First-principles data

MnPd14Au (P4/mmm, tetragonal) by DFT (r2SCAN) → average volume per atom 15.1 A^3/atom
Zn2HgSSe2 (Cmc2_1, orthorhombic) by MACE-MPA-0 (machine-learned potential) → average volume per atom 24.6 A^3/atom
ZnBeO2 (I-42d) by hybrid DFT (HSE06) → average volume per atom 9.0 A^3/atom
Mg4SnSiO8 (P3m1, trigonal) by MACE-MPA-0+D3(BJ) (machine-learned potential) → average volume per atom 11.4 A^3/atom
ScPdZn (Cmcm, orthorhombic) by DFT (r2SCAN) → average volume per atom 17.1 A^3/atom
RbZnAuTe2 (Cmme), -2.4% biaxial strain in the (010) plane by DFT (r2SCAN) → average volume per atom 32.8 A^3/atom
Au2BrI (P4_2cm, tetragonal) by DFT (LDA) → average volume per atom 27.1 A^3/atom
Ta3C (C2/m, monoclinic) by DFT (r2SCAN) → average volume per atom 15.2 A^3/atom
NaYbS2 (R-3m, rhombohedral) by HSE06+D3 → average volume per atom 20.7 A^3/atom; vs measured: volume 21.68 Å³/atom (293 K, diffraction)
NiMo2Si2 (C2/m) by DFT (r2SCAN) → average volume per atom 13.2 A^3/atom
In2Ti2O7 (Pnma, orthorhombic) by DFT (r2SCAN) → average volume per atom 11.2 A^3/atom
Zn2Ge2AsP3 (C2, monoclinic) by DFT (r2SCAN) → average volume per atom 20.5 A^3/atom
CaSn3Br8 (R-3m, rhombohedral) by r2SCAN+rVV10 → average volume per atom 33.5 A^3/atom
C8H10FeO4 (P-1, triclinic) by r2SCAN+rVV10 → average volume per atom 8.9 A^3/atom; vs measured: volume 9.39 Å³/atom (298 K, diffraction)
GaAl2P3 (Cmc21) by DFT (LDA) → average volume per atom 20.0 A^3/atom
Sc4In3N7 (R3m, rhombohedral), -1.5% axial strain in the [0001] direction by BEEF-vdW → average volume per atom 12.1 A^3/atom
CuTi2MoO6 (P-1, triclinic) by r2SCAN+U → average volume per atom 11.5 A^3/atom
Bi3Pt3O11 (Pn-3, cubic) by DFT (r2SCAN) → average volume per atom 12.2 A^3/atom
Y3HfNi8 (R3m) by DFT (r2SCAN) → average volume per atom 14.6 A^3/atom
TiNiCo2 (P4/mmm) by PET-OMat-S (machine-learned potential) → average volume per atom 11.5 A^3/atom
HgGaAlSe4 (I-4, tetragonal) by r2SCAN+rVV10 → average volume per atom 25.6 A^3/atom
Ca2Mg2SnGe (Imma) by DFT (LDA) → average volume per atom 24.5 A^3/atom
orthorhombic SrMoO3, (001) plane strained biaxially by -0.8% by DFT (r2SCAN) → average volume per atom 12.4 A^3/atom
Cd2TiO4 (C2/m, monoclinic) by DFT-PBEsol → average volume per atom 11.9 A^3/atom